{"formula": "C3H7O2N (Pna21, Z = 4, 293 K, diffraction)", "source": "lab-measured", "unit cell volume [Å³]": 422.2}
{"formula": "C14H18CdO12S2 (P-1, Z = 1, 295 K, diffraction)", "source": "lab-measured", "unit cell volume [Å³]": 467.4}
{"formula": "Fe2TiAl (Fm-3m, 16 atoms per cell, X-ray diffraction)", "source": "lab-measured", "unit cell volume [Å³]": 203.1}
{"formula": "SrMnO3 (6H hexagonal perovskite, P63/mmc, Z = 6, powder, diffraction)", "source": "lab-measured", "unit cell volume [Å³]": 342.1}
{"formula": "NaCa9MnP7O28 (R3c, hexagonal axes, Z = 6, diffraction)", "source": "lab-measured", "unit cell volume [Å³]": 3457}
{"formula": "IrGe4 (hexagonal, P3121, 15 atoms per cell)", "source": "lab-measured", "unit cell volume [Å³]": 260.4}
{"formula": "Mo3S3Br (R-3, hexagonal axes, 42 atoms per cell, diffraction)", "source": "lab-measured", "unit cell volume [Å³]": 817.2}
{"formula": "BaSnO3 (Pm-3m, 5 atoms per cell, powder XRD)", "source": "lab-measured", "unit cell volume [Å³]": 70.45}
{"formula": "LiMgAs (F-43m, 12 atoms per cell, experimental value quoted from Pearson's Handbook)", "source": "lab-measured", "unit cell volume [Å³]": 237.2}
{"formula": "LaPt2 (alloy, Fd-3m, Z = 8, quoted from crystallographic handbooks)", "source": "lab-measured", "unit cell volume [Å³]": 470.9}
{"formula": "ThCo5 (CaZn5 type, P6/mmm, Z = 1, X-ray diffraction)", "source": "lab-measured", "unit cell volume [Å³]": 86.3}
{"formula": "Nb (Im-3m, 2 atoms per cell)", "source": "lab-measured", "unit cell volume [Å³]": 35.74}
{"formula": "B9H8S (P21/c, 72 atoms per cell, diffraction)", "source": "lab-measured", "unit cell volume [Å³]": 782.4}
{"formula": "NaBiO3 (R-3, hexagonal axes, 30 atoms per cell, diffraction)", "source": "lab-measured", "unit cell volume [Å³]": 428.9}
{"formula": "HoP (NaCl type, Fm-3m, 8 atoms per cell, single crystal)", "source": "lab-measured", "unit cell volume [Å³]": 177.8}
{"formula": "Ti2SC (hexagonal, P63/mmc, Z = 2)", "source": "lab-measured", "unit cell volume [Å³]": 99.32}
{"formula": "Tb2O3 (C2/m, Z = 6, diffraction)", "source": "lab-measured", "unit cell volume [Å³]": 425.7}
{"formula": "TiCo (bcc, Pm-3m, Z = 1, X-ray diffraction)", "source": "lab-measured", "unit cell volume [Å³]": 26.76}
{"formula": "H9PdC3SClO (P21/c, Z = 4, 100 K, diffraction)", "source": "lab-measured", "unit cell volume [Å³]": 687.9}
{"formula": "Na3AgO2 (Ibam, 24 atoms per cell, diffraction)", "source": "lab-measured", "unit cell volume [Å³]": 352.3}
{"formula": "YbB6 (CaB6 type, Pm-3m, 7 atoms per cell)", "source": "lab-measured", "unit cell volume [Å³]": 71.11}
{"formula": "Sr2CuCl2O2 (I4/mmm, Z = 2, diffraction)", "source": "lab-measured", "unit cell volume [Å³]": 246.8}
{"formula": "SrLi2CrN3 (Pbca, 56 atoms per cell, diffraction)", "source": "lab-measured", "unit cell volume [Å³]": 708.2}
{"formula": "Cu3Sb (cubic, CaF2-related, Fm-3m, 16 atoms per cell)", "source": "lab-measured", "unit cell volume [Å³]": 216}
{"formula": "LiOH (tetragonal, P4/nmm, Z = 2)", "source": "lab-measured", "unit cell volume [Å³]": 55.02}
{"formula": "YMo6Se8 (rhombohedral, R-3, Z = 3, hexagonal axes)", "source": "lab-measured", "unit cell volume [Å³]": 907.2}
{"formula": "Sr5Nb4O15 (P-3c1, Z = 2, 293 K, diffraction)", "source": "lab-measured", "unit cell volume [Å³]": 638.6}
{"formula": "Rh2CrSn (tetragonally distorted Heusler, I4/mmm, Z = 2)", "source": "lab-measured", "unit cell volume [Å³]": 122.1}
{"formula": "NiAs2 (Pnnm, 6 atoms per cell, diffraction)", "source": "lab-measured", "unit cell volume [Å³]": 97.76}
{"formula": "Al6C3N2 (R-3m, hexagonal axes, Z = 3, diffraction)", "source": "lab-measured", "unit cell volume [Å³]": 365.7}
{"formula": "Be (α, hP2, P63/mmc, 2 atoms per cell, 298 K)", "source": "lab-measured", "unit cell volume [Å³]": 16.22}
{"formula": "FeSiO3 (Pbca, Z = 16, 297 K, diffraction)", "source": "lab-measured", "unit cell volume [Å³]": 875.6}